When BaAgGe3 (I4mm) is calculated with DFT (PBEsol), the electron-phonon resistivity at 300 K is 16.4 μΩ cm. When CaCo2SiP (I4mm) is calculated with DFT (r2SCAN), the electron-phonon resistivity at 300 K is 18.4 μΩ cm. When Pt2CuSi (P4/mmm) is calculated with DFT (PBEsol), the electron-phonon resistivity at 300 K is 16.4 μΩ cm. We ran DFT (PBEsol) on sodium (Im-3m) (under biaxial strain of -2.25% in the (111) plane) and found that its electron-phonon resistivity at 300 K is 3.3 μΩ cm. Experimentally, unstrained Na (Im-3m) has a resistivity of 4.76 μΩ cm (printed as conductivity). When BaSn3 (P63/mmc) is calculated with DFT (r2SCAN), the electron-phonon resistivity at 300 K is 42.0 μΩ cm. Measurements on it find a resistivity of 200 μΩ cm (single crystal, 300 K, four-probe). When A15 Nb3Sb (+2.4% equibiaxial strain in (110), other strain components zero) is calculated with DFT (r2SCAN), the electron-phonon resistivity at 300 K is 88.4 μΩ cm. Experimentally, unstrained Nb3Sb (Pm-3n) has a resistivity of 72 μΩ cm (single crystal, 300 K, four-probe ac). We ran DFT (r2SCAN) on Nb3Ru4Cu (I4/mmm) and found that its electron-phonon resistivity at 300 K is 30.0 μΩ cm. When Zr3Hg (Pm-3n) is calculated with PBEsol+SOC, the electron-phonon resistivity at 300 K is 25.0 μΩ cm. When Ni2CuAl (P4/mmm) is calculated with DFT (r2SCAN), the electron-phonon resistivity at 300 K is 8.7 μΩ cm. When WNb5C6 (P-6m2) is calculated with DFT (PBEsol), the electron-phonon resistivity at 300 K is 58.9 μΩ cm. We ran DFT (r2SCAN) on LaSn (Cmcm) and found that its electron-phonon resistivity at 300 K is 60.0 μΩ cm. We ran DFT (PBEsol) on Ni2SnSb (P-6m2) (+2.4% biaxial strain in the (0001) plane) and found that its electron-phonon resistivity at 300 K is 7.4 μΩ cm. When Ni5Al3 (Cmmm) is calculated with DFT (r2SCAN), the electron-phonon resistivity at 300 K is 12.0 μΩ cm. When Ta4Mo3 (R-3m) is calculated with DFT (PBEsol), the electron-phonon resistivity at 300 K is 8.2 μΩ cm. We ran DFT (PBEsol) on Fe7Ir (P4/mmm) and found that its electron-phonon resistivity at 300 K is 15.0 μΩ cm. When Y2Pt3Zn (R-3m) is calculated with DFT (r2SCAN), the electron-phonon resistivity at 300 K is 25.3 μΩ cm. We ran DFT (r2SCAN) on SmCuSb2 (P4/nmm) and found that its electron-phonon resistivity at 300 K is 21.0 μΩ cm. When Sc2HfPt2 (P-3m1) is calculated with DFT (PBEsol), the electron-phonon resistivity at 300 K is 33.0 μΩ cm. When PdAl (P213) is calculated with DFT (r2SCAN), the electron-phonon resistivity at 300 K is 13.3 μΩ cm. We ran DFT (PBEsol) on Nb4AuAlC2 (P-6m2) and found that its electron-phonon resistivity at 300 K is 23.8 μΩ cm. When SrAuIn2Ge (I4mm) is calculated with PBEsol+SOC, the electron-phonon resistivity at 300 K is 19.0 μΩ cm. When ordered BaZnGe0.5Sn0.5 (P-6m2) is calculated with DFT (r2SCAN) (remark: doubtful), the electron-phonon resistivity at 300 K is 65.8 μΩ cm.